HfRu$_5$Zr$_4$ in P4/mmm, #123 | r²SCAN | lightness in the CIE L*a*b* color space 76 | a* value 2 | CIELAB b* 2 | C* (CIELAB color) 3
MgO$_4$Te in P2/c, #13, at a temperature of 300 K | r²SCAN | grain-interior phonon thermal conductivity parallel to a at 100 nm grain size 6.6 W/m·K | phonon thermal conductivity in the b direction inside one 100 nm grain 6.5 W/m·K | lattice thermal conductivity κ$_L$ of an individual 100 nm crystallite along the c axis 9.4 W/m·K
SrAuSi3 in I4mm | r²SCAN | average interband contribution to Im(ε) in the 800–2500 nm range 17
Ce2PdS4 in Fdd2 | r²SCAN | bulk modulus divided by modulus of rigidity 1.99 | compressional wave velocity 4.58 km/s | transverse sound velocity 2.51 km/s | mean sound velocity v$_m$ 2.80 km/s | Debye temperature θ$_D$ 298 K | amorphous limit of the lattice thermal conductivity 0.68 W/m·K
B$_2$CdCu$_2$O$_6$ in P2$_1$/c, #14 | r²SCAN+U | Néel transition temperature 12 K | magnetic transition temperature (MFA) 53 K | Weiss constant θ -12 K | magnon bandwidth 32 meV | maximum magnon velocity v$_{max}$ 3.1 km/s | minimum spin-wave velocity 1.1 km/s [expt.: Néel temperature 9.8 K]
Ga$_3$Mn$_4$Zn in Pmmm, #47 | r²SCAN | average net Bader charge per Mn atom 0.34 e | average net Bader charge per Zn atom -0.25 e | average net Bader charge per Ga atom -0.37 e
Pt$_3$Rh$_4$Sn in C2/m, #12 | r²SCAN | unscreened Drude plasma frequency ħω_p 3.61 eV | unscreened plasma energy (minimum over polarisation directions) 3.50 eV | −ε$_1$/ε$_2$ at 633 nm 0.82 | percentage of solar radiation absorbed by an opaque slab 25 % | visible light transmission (VLT) through a 10 nm film 18 % | hyperbolic bandwidth 0.00 eV
ZrO$_2$-TiO$_2$-Sc$_2$O$_3$-HfO$_2$ glass (molar ratio 47.5:26.5:10.5:15.5) | r²SCAN (remark: a learned potential made the glass) | static dielectric constant ε$_0$ 25.186
O$_4$ScTa in P2$_1$/c, #14, p-type carriers | HSE06 + spin-orbit coupling | S at carrier concentration 1e+18 cm⁻³ and T = 600 K 686 μV/K | S at carrier concentration 1e+19 cm⁻³ and T = 600 K 488 μV/K | S at carrier concentration 1e+20 cm⁻³ and T = 600 K 293 μV/K | S at carrier concentration 1e+21 cm⁻³ and T = 600 K 122 μV/K
Al$_3$As$_5$Ga$_2$ in I$\bar{4}$m2, #119 | GFN1-xTB (tight binding) | lowest optical phonon frequency at Γ (imaginary shown as negative) 49.18 cm-1
Y2GaSi in P21/m | r²SCAN | ρλ along the worst axis 173 ×10⁻¹⁶ Ω m²
YFeO3 in C2/m | r²SCAN+U | E_above_hull 121 meV/atom | theoretical density 4.96 g/cm^3 [expt.: YFeO3 (perovskite, Pnma): density 5.667 g/cm³ (from unit-cell volume)]
type-II clathrate Ge in Fd$\bar{3}$m, #227, n-type carriers | HSE06 | S at carrier concentration 1e+18 cm⁻³ and T = 300 K -402 μV/K | S at carrier concentration 1e+19 cm⁻³ and T = 300 K -212 μV/K | S at carrier concentration 1e+20 cm⁻³ and T = 300 K -68 μV/K
In$_2$MgS$_2$SeTe in P1, #1 | SOGGA11-X | calculated smallest direct gap 3.831 eV
Dy$_2$Ni$_3$Si$_5$ in Ibam, #72 | r²SCAN (remark: metallic, and in good metals electrons carry most of the heat) | bulk modulus divided by modulus of rigidity 1.71 | compressional wave velocity 6.01 km/s | transverse sound velocity 3.44 km/s | mean sound velocity v$_m$ 3.82 km/s | Debye temperature θ$_D$ 464 K | amorphous limit of the lattice thermal conductivity 1.2 W/m·K
AmF$_8$Y$_2$ in C2/m, #12 | r²SCAN shifted to the HSE06 gap | long-wavelength index of refraction 1.64 | ε$_∞$ 2.68 | 589 nm refractive index 1.66 | birefringence in the long-wavelength limit 0.014 | 589 nm birefringence 0.013 | Abbe number (ν$_d$) 26